Simulation summary

PdPtNi4B2 (Amm2), +1.6% biaxial strain in the (001) plane, other dimensions held
functional: PBEsol
density of states within about 0.2 eV of the Fermi level: 0.693 states/eV per atom
energy relative to the unstrained cell: 8.479 meV/atom
mean in-plane stress, positive in tension: 7.931 GPa

B54N46 glass (at.%, density 2.151 g/cm³)
functional: r²SCAN+rVV10
remark: a learned potential made the glass
Young's modulus: 185.764 GPa
mean coordination: 3.120
mean bond length: 1.488 Å
formation energy: -0.832 eV/atom
pressure: -1.450 GPa

KCoO2 (P4/nmm, #129)
functional: r²SCAN+U
energy above hull: 0.0 meV/atom
density: 3.78 g/cm³
lab value: density 3.65 g/cm³ (tetragonal, powder, directly measured, not X-ray density)

HgSe (P3221), -1.5% uniaxial strain along [1-100]
functional: HSE06
volume: 29 Å³/atom
lab value: unstrained HgSe (F-43m): volume 28.07 Å³/atom (diffraction)

cubic potassium manganese fluoride (110) deposited on cubic gallium antimonide (110), coincidence cell 2
functional: r²SCAN+rVV10
work of separation: 0.706 J/m²
shortest distance across: 2.03 Å
interface dipole: -1.03 eV

pyrochlore yttrium hafnate (Fd-3m, #227)
functional: r²SCAN
calculated least direct gap: 3.76 eV
calculated band gap with spin-orbit coupling: 3.69 eV

Ta2Mn (I4/mmm, #139)
functional: r²SCAN
formation energy: -0.1 eV/atom

Sn2Sb2Te5 (P-3m1, #164)
functional: LDA
shear modulus (Hill average): 27.90 GPa
Young's modulus (Hill average): 68.91 GPa
elastic constant C11: 85.81 GPa
elastic constant C12: 21.93 GPa
elastic constant C13: 30.41 GPa
elastic constant C33: 56.85 GPa